First-principles data

Crystal, Symmetry, Method, Compression modulus [GPa], measured
Ga2O3, Cc, DFT-r2SCAN, 73, "Ga2O3 (β, C2/m): bulk modulus = 202 GPa"
TaZrWMo, F-43m, DFT-PBEsol, 210, -
HgIn4Te3, "C2/m, No. 12", DFT-r2SCAN, 23, -
ferroelectric sodium nitrite, -, PBE0, 26, "bulk modulus = 21.9 GPa (single crystal, X-ray diffraction in a diamond anvil cell)"
Ti2MnSi3, P63/mmc, DFT-r2SCAN, 168, -
C15H12S4, "P21212, No. 18", r2SCAN+rVV10, 12, -
Zr3Pd2PtAl3, P-62m, DFT-r2SCAN, 152, -
CoInNiSc, "F-43m, No. 216", DFT-r2SCAN, 123, -
TbH2, Fm-3m, DFT-r2SCAN, 87, -
Mn2NiSi, I4/mmm, DFT-PBEsol, 230, -
FePt3, "I4/mmm, No. 139", DFT-r2SCAN, 243, -
GaRhTa, "P-62m, No. 189", r2SCAN+rVV10, 225, -
Al2CuNiPt2Ti2, "P-4m2, No. 115", DFT-HSE06, 185, -
Ca5Se6Sr, "C2/m, No. 12", r2SCAN+rVV10, 52, -
Pt3Ge2, Cmcm, DFT-r2SCAN, 188, -
Sn4Ti7, "R-3m, No. 166", DFT-r2SCAN, 104, -